Simulation summary

At the r2SCAN level, TaGe [P2₁3] shows a D(EF) with spin-orbit interaction of 0.31 per eV per atom.
According to HSE06, Mg₂Cd₄S₃Se₃ [P3m1] (at 4.5 GPa) has a calculated energy gap of 2.23 eV.
At the r2SCAN level, ZrO₂ [Pbca] shows an average volume per atom of 13.3 Å^3/atom. Experimentally, ZrO2 (P21/c) has a volume of 11.73 Å³/atom (298 K, diffraction).
According to r2SCAN, Zr₅Mn₄Ir [P4/mmm] has a ⟨q_Bader⟩(Zr) of 0.93 e, a ⟨q_Bader⟩(Mn) of -0.73 e and a ⟨q_Bader⟩(Ir) of -1.74 e.
At the DD-RSH-CAM level, a vacant O site in fluoborite (Mg₃(BO₃)F₃) (remark: further charges may be stable) shows an E(-/2-) - E_VBM of 9.23 eV and an E_CBM - E(-/2-) of 1.50 eV.
At the HSE06+D3 level, HfSe₂ [P3̄m1] shows a calculated minimum direct band gap of 2.06 eV, a crystallographic density Dx of 7.86 g/cc and an energy above the convex hull of competing phases of -169 meV/atom. When it is measured, the smallest direct gap is 2.02 eV (1T, reflectivity) and the density is 7.46 g/cm³.
At the r2SCAN level, AgAuAl [Cmcm] shows an Ag 4d partial density of states at the Fermi level per eV per Ag atom of 0.043, an Au 5d partial density of states at the Fermi level per eV per Au atom of 0.072 and an Al 3p partial density of states at the Fermi level per eV per Al atom of 0.28.
According to HSE06, a complex of a substitutional Sn atom and a substitutional Sn atom in cubic diamond (C) (remark: Sn_C–Sn_C(-2) may not be converged; shallow levels aren't counted) has a lowest stable charge state q_min of -2 e.
According to r2SCAN, the (0001) surface of β-MoB2 [R-3m] (ending in 2 B over Mo) has a vacuum work function of 6.41 eV.
At the vdW-DF2 level, Zr₂HfS₄Se₂ [Cm] (remark: doubtful: it includes the strain energy of another functional's geometry) shows a formation energy from the elements of -1.65 eV per atom.
At the r2SCAN and r2SCAN+rVV10 level, Pb₄(CO₃)Cl₆·H₂O [P2₁/m] shows an ωLO,max of 3589 cm-1.
According to r2SCAN, MgNb₄Ir₅ [P4/mmm] has an unscreened plasma energy of the conduction electrons of 6.48 eV, an unscreened plasma energy (minimum over polarisation directions) of 5.30 eV, a lowest plasmon frequency of 13.24 eV, a solar absorptance of an opaque sample of 37 %, a luminous transmittance of a 10 nm thick film of 14 % and a width of the energy range where the principal components of Re ε differ in sign of 0.00 eV.